Computed values

Q: What does r2SCAN give for Th₂Os₂Si₂C (space group C2/m)?
A: The V/N is 18.2 Å³/atom.

Task: estimate the r2SCAN result for MnCoAl2 (space group Fm-3m) (no spin).
Answer: V/N 11.7 Å³/atom

As measured, CrSi (P213) has a volume of 12.33 Å³/atom (diffraction).
Task: estimate the r2SCAN result for CrSi (space group Cmcm).
Answer: V/N 13.1 Å³/atom

Q: What does r2SCAN give for the lithium niobium oxide LiNb₄O₆ (space group Pmmm)?
A: The V/N is 12.8 Å³/atom.

Q: What does PBEsol give for the Mg-Y-Cu compound Mg₂YCu₂ (space group I4/mmm)?
A: The V/N is 19.0 Å³/atom.

Q: What does MACE-MPA-0 (machine-learned potential) give for Fe6ScAlN (space group P4mm) (1 + 1 superlattice) (remark: doubtful: it relaxed to a cell whose proportions differ from the given one's by over 8%)?
A: The V/N is 11.5 Å³/atom.

Q: What does r2SCAN give for the lanthanum manganese iridium nitride La₂MnIrN₄ (space group I4₁/acd)?
A: The V/N is 14.4 Å³/atom.

Q: What does r2SCAN give for Y5Au2Sn (space group I4/mcm)?
A: The V/N is 26.7 Å³/atom.

Q: What does r2SCAN give for Li₄Sr₃Si₂N₆ (space group C2/m)?
A: The V/N is 12.2 Å³/atom.

When CdS (F-43m) is measured, the volume is 24.81 Å³/atom (diffraction).
Task: estimate the PET-OMAD-S (machine-learned potential) result for zinc-blende CdS (space group F-43m).
Answer: V/N 24.7 Å³/atom

Q: What does PBEsol give for RbSnSb (space group R3m)?
A: The V/N is 38.1 Å³/atom.

Task: estimate the r2SCAN result for the niobium vanadium carbide NbV₂C (space group Cmcm).
Answer: V/N 11.8 Å³/atom